Simulation summary

Be2MgPuH8 (space group P-3); DFT (r2SCAN); atomic volume 9 A^3/atom
PbSnSr6NF (space group F-43m); r²SCAN0; atomic volume 28 A^3/atom
RhTl2KCl6 (space group P21/c); r²SCAN+rVV10; atomic volume 27 A^3/atom
MoNi2Ir (space group I-4m2); DFT (r2SCAN); atomic volume 13 A^3/atom
Sr18Co12O35 (space group P1); r²SCAN+U; atomic volume 14 A^3/atom
BiAu3Sr2 (space group Pmmn), NM calculation; DFT (r2SCAN); atomic volume 28 A^3/atom
AgBrCl (space group P21/m); r²SCAN+D3(BJ); atomic volume 26 A^3/atom
RuInCa2O6 (space group C2/m); DFT (r2SCAN); atomic volume 12 A^3/atom
ScZr2 (space group R-3m); DFT (r2SCAN); atomic volume 24 A^3/atom
KTP-type potassium germanyl phosphate; DFT (r2SCAN); atomic volume 13 A^3/atom [measured: volume = 12.42 Å³/atom (diffraction)]
Mn2PdCo (space group R-3m); DFT (PBEsol); atomic volume 13 A^3/atom
Ga2AgIr2MnTi2 (space group P-4m2); DFT (r2SCAN); atomic volume 15 A^3/atom
Ra2MnSi2O7 (space group P-421m); r²SCAN+U; atomic volume 16 A^3/atom
HoRbTe2 (space group R-3m); r²SCAN+rVV10; atomic volume 36 A^3/atom
Mn2Sr2P2N (space group C2/m); DFT (r2SCAN); atomic volume 19 A^3/atom
Al3AuIn3Ge2 (space group P-62m); MACE-MPA-0 (machine-learned potential); atomic volume 21 A^3/atom
TiZrHf2O8 (space group Cmm2), ε_biax = +1.2% in the (001) plane; DFT (PBEsol); atomic volume 12 A^3/atom
Cs2GaH4F (space group P4/mmm); DFT (r2SCAN); atomic volume 20 A^3/atom
SrBaNa2As2 (space group P-4m2); HISS; atomic volume 33 A^3/atom
orthorhombic cesium perchlorate; DFT (r2SCAN); atomic volume 19 A^3/atom [measured: CsClO4 (F-43m): volume = 21.01 Å³/atom (diffraction)]
MnRh2Se6 (space group C2/m); DFT (PBEsol); atomic volume 18 A^3/atom
Al9Au4Y11 (space group Cmmm); DFT (r2SCAN); atomic volume 23 A^3/atom
Ni2PtCo3W2 (space group Pmm2), -1.5% axial strain in the [001] direction; PET-OMat-S (machine-learned potential); atomic volume 12 A^3/atom
Ti2NbAl5 (space group Pmm2); r²SCAN+rVV10; atomic volume 16 A^3/atom
Ni5Y2Ge3 (space group Cmc21); DFT (r2SCAN); atomic volume 15 A^3/atom
RuLaBa2O6 (space group R-3); DFT (r2SCAN); atomic volume 16 A^3/atom [measured: RuLaBa2O6 (P-1): volume = 15.59 Å³/atom (diffraction)]
Cu3Au-type SnPt3; DFT (r2SCAN); atomic volume 16 A^3/atom [measured: volume = 16.00 Å³/atom (diffraction)]
BaCa3S4 (space group Cmmm), P-1 order; DFT (PBEsol); atomic volume 25 A^3/atom
Ni4CaAsP2 (space group P4/mmm); DFT (r2SCAN); atomic volume 14 A^3/atom
Ti3HfN4 (space group R-3m); DFT (r2SCAN); atomic volume 10 A^3/atom
BaLaPd2P2 (space group P-3m1), -3.6% biaxial strain in the (0001) plane; DFT (r2SCAN); atomic volume 22 A^3/atom
Zr4GaN4 (space group Cmcm); DFT (r2SCAN); atomic volume 13 A^3/atom